Computed values

Within r2SCAN+rVV10, Po2Se in P6_3mc, hexagonal is found to have a density of states at the Fermi level with spin-orbit coupling of 0.19 per eV per atom.
Within HSE06 + SOC, conduction-band electrons in ordered CuIn0.5Ga0.5Se2 in I-4, tetragonal is found to have a (PF/τ)_max (300 K) of 1.2 ×10¹⁰ W/(m K² s), a (PF/τ)_max (600 K) of 3.4 ×10¹⁰ W/(m K² s) and a (PF/τ)_max (900 K) of 6.1 ×10¹⁰ W/(m K² s).
Measurements on Cu2As2O7 (C2/c) find a volume of 12.40 Å³/atom (293 K, diffraction). Within r2SCAN+U, Cu2As2O7 in C2/m is found to have a cell volume per atom of 11.7 Å^3/atom.
K3CaNp2O9 in P3m1, trigonal was studied in r2SCAN+U, where its 2p-projected electron count per O site in the occupied bands equals 4.7 and its oxygen 2p band centre (filled states only, valence band top at zero) equals -1.89 eV.